Simulation summary

Cd4TeSe3 (space group R3m) / r2SCAN+rVV10 (remark: without LO-TO splitting) / ω$_{max}$(Γ) 198 cm⁻¹
Co9Cu5 (space group Amm2) / SevenNet-0 (machine-learned potential) (remark: without LO-TO splitting) / ω$_{max}$(Γ) 254 cm⁻¹
Ta2Pb (space group I4/mmm), -1.2% biaxial strain in the (110) plane / PBEsol (remark: without LO-TO splitting) / ω$_{max}$(Γ) 169 cm⁻¹
SrCu3Ti4O12 (space group Im-3) / r²SCAN (remark: without LO-TO splitting) / ω$_{max}$(Γ) 713 cm⁻¹
B1 rubidium chloride / rVV10 (remark: without LO-TO splitting) / ω$_{max}$(Γ) 128 cm⁻¹; vs experimental value: RbCl (Fm-3m): highest zone-centre phonon 118 cm⁻¹ (film, far-infrared transmission)
Fe2P2O7 (space group P21/c) / r2SCAN+U (remark: without LO-TO splitting) / ω$_{max}$(Γ) 1181 cm⁻¹
Ni$_2$AgCuIn$_2$ (space group P3m1) / PBEsol (remark: without LO-TO splitting) / ω$_{max}$(Γ) 211 cm⁻¹
WMoIr2Ru4 (space group Amm2) / PET-OMat-S (machine-learned potential) (remark: without LO-TO splitting) / ω$_{max}$(Γ) 236 cm⁻¹
Zr$_4$N (space group Cmmm) / HSE06 (remark: without LO-TO splitting) / ω$_{max}$(Γ) 528 cm⁻¹
hexagonal zinc monoselenide, external pressure of 4 GPa / PBEsol (remark: without LO-TO splitting) / ω$_{max}$(Γ) 235 cm⁻¹; vs experimental value: ZnSe (zinc blende, F-43m) at ambient pressure: highest zone-centre phonon 205 cm⁻¹ (powder, 300 K, Raman scattering)
Lu$_2$Ti$_4$O$_{11}$ (space group C2/c) / r²SCAN (remark: without LO-TO splitting) / ω$_{max}$(Γ) 786 cm⁻¹
InCl (space group Cmcm) / PBEsol (remark: without LO-TO splitting) / ω$_{max}$(Γ) 131 cm⁻¹
HfNbMo (space group Imma) / SevenNet-0 (machine-learned potential) (remark: without LO-TO splitting) / ω$_{max}$(Γ) 211 cm⁻¹
AlBiSe (space group P2$_1$/m) / rVV10 (remark: without LO-TO splitting) / ω$_{max}$(Γ) 365 cm⁻¹
hexagonal zinc telluride (space group P6$_3$mc) / MACE-MPA-0 (machine-learned potential) (remark: without LO-TO splitting) / ω$_{max}$(Γ) 167 cm⁻¹; vs experimental value: ZnTe (F-43m): highest zone-centre phonon 176.8 cm⁻¹ (inelastic neutron scattering at room temperature)
RbScTe$_2$ (space group R$\bar{3}$m) / HSE06 (remark: without LO-TO splitting) / ω$_{max}$(Γ) 243 cm⁻¹